DFT results

Q: What does rVV10 give for AlGa2Se3 in P-1 (remark: doubtful: it relaxed to a cell whose proportions differ from the given one's by over 8%)?
A: The V/N is 25.8 Å^3/atom.

Task: estimate the r2SCANh result for CuHgMn2O6 in C2/m.
Answer: V/N 12.8 Å^3/atom

Task: estimate the r²SCAN result for Sc3Ag2In in P4/mmm.
Answer: V/N 20.8 Å^3/atom

Q: What does r²SCAN give for Ta₅Nb₄Pd in No. 123?
A: The V/N is 17.7 Å^3/atom.

Q: What does r²SCAN give for ordered Rb₀.₅K₀.₅ClF₆ in No. 148 (+2% biaxial strain in the (11-20) plane)?
A: The V/N is 14.8 Å^3/atom.

Task: estimate the GGA-PBEsol result for Pb2Si in I-4m2.
Answer: V/N 33.3 Å^3/atom

Q: What does r2SCANh give for BaLu₂Hf₄S₁₂ in No. 12?
A: The V/N is 26.1 Å^3/atom.

Task: estimate the optB86b-vdW result for Ni₂Ga₂Al in No. 164 (-1% biaxial strain in the (0001) plane).
Answer: V/N 13.5 Å^3/atom

Q: What does r²SCAN give for SrAg₃Au in No. 107?
A: The V/N is 22.9 Å^3/atom.

In experiments on PtSb2 (Pa-3), the volume is 22.28 Å³/atom (diffraction).
Q: What does r2SCAN+D3 give for pyrite-type platinum diantimonide in No. 205?
A: The V/N is 22.6 Å^3/atom.

In the lab, CaMoO3 (Pnma) shows a volume of 11.84 Å³/atom (diffraction).
Q: What does r2SCAN+U give for CaMoO₃ in No. 2?
A: The V/N is 12.0 Å^3/atom.

Task: estimate the r²SCAN result for Mg₃NiPd₂In₃ in No. 189.
Answer: V/N 18.0 Å^3/atom

Measurements on La3MnGaSe7 (P63) find a volume of 25.68 Å³/atom (293 K, diffraction).
Q: What does r2SCAN+rVV10 give for La₃MnGaSe₇ in No. 173?
A: The V/N is 25.6 Å^3/atom.

Task: estimate the DFT-LDA result for ZrTaSnSe6 in P3m1.
Answer: V/N 22.7 Å^3/atom

Task: estimate the r2SCAN+rVV10 result for CsRbAs in No. 51.
Answer: V/N 42.8 Å^3/atom

Experiment gives ZnGeP2 (I-42d) a volume of 20.05 Å³/atom (diffraction).
Task: estimate the HSE result for chalcopyrite ZnGeP2 in I-42d.
Answer: V/N 20.1 Å^3/atom

Task: estimate the r2SCAN+rVV10 result for Mg2MnTe3 in Cc.
Answer: V/N 32.6 Å^3/atom

Q: What does r²SCAN give for kutnohorite CaMnC₂O₆?
A: The V/N is 11.2 Å^3/atom.

Q: What does vdW-DF3-opt2 give for NaGeSb in No. 156?
A: The V/N is 27.5 Å^3/atom.

Q: What does r2SCAN+rVV10 give for CuSeO₄·5H₂O in No. 2?
A: The V/N is 8.7 Å^3/atom.

Q: What does r²SCAN give for W₂IrRu in No. 65?
A: The V/N is 14.9 Å^3/atom.

Q: What does r²SCAN give for V₃Mo₆Cr₂ in No. 12?
A: The V/N is 14.5 Å^3/atom.

Q: What does GGA-PBEsol give for Nb₃VO₁₀ in No. 6?
A: The V/N is 13.4 Å^3/atom.

Task: estimate the r²SCAN result for In3AlP4 in R-3m (-1.5% uniaxial strain along [0001]).
Answer: V/N 19.5 Å^3/atom

Q: What does r²SCAN give for Rh₂ZrO₅ in No. 2?
A: The V/N is 11.6 Å^3/atom.

Task: estimate the GGA-PBEsol result for Cu₂SiSe₃ in No. 9 (+4.5% biaxial strain in the (100) plane).
Answer: V/N 21.6 Å^3/atom

As measured, DyAsTe (Pnma) has a volume of 24.71 Å³/atom (153 K, diffraction).
Q: What does r²SCAN give for DyAsTe in No. 62?
A: The V/N is 25.2 Å^3/atom.

Experiment gives Al8O5(BO4)(BO3)3 (C2/m) a volume of 10.30 Å³/atom (293 K, diffraction).
Q: What does r²SCAN give for Al₈O₅(BO₄)(BO₃)₃ in No. 12?
A: The V/N is 10.2 Å^3/atom.

Task: estimate the r²SCAN result for CaAg₂PdF₆ in No. 12.
Answer: V/N 14.6 Å^3/atom

Q: What does PET-OMat-S (machine-learned potential) give for La₃Rh₂ZnGa₂ in No. 46?
A: The V/N is 23.6 Å^3/atom.

Q: What does r²SCAN give for Cd2Zn2S3Se in R3m?
A: The V/N is 23.2 Å^3/atom.

Task: estimate the HSE result for Sc5Bi4S in I4/mmm.
Answer: V/N 25.1 Å^3/atom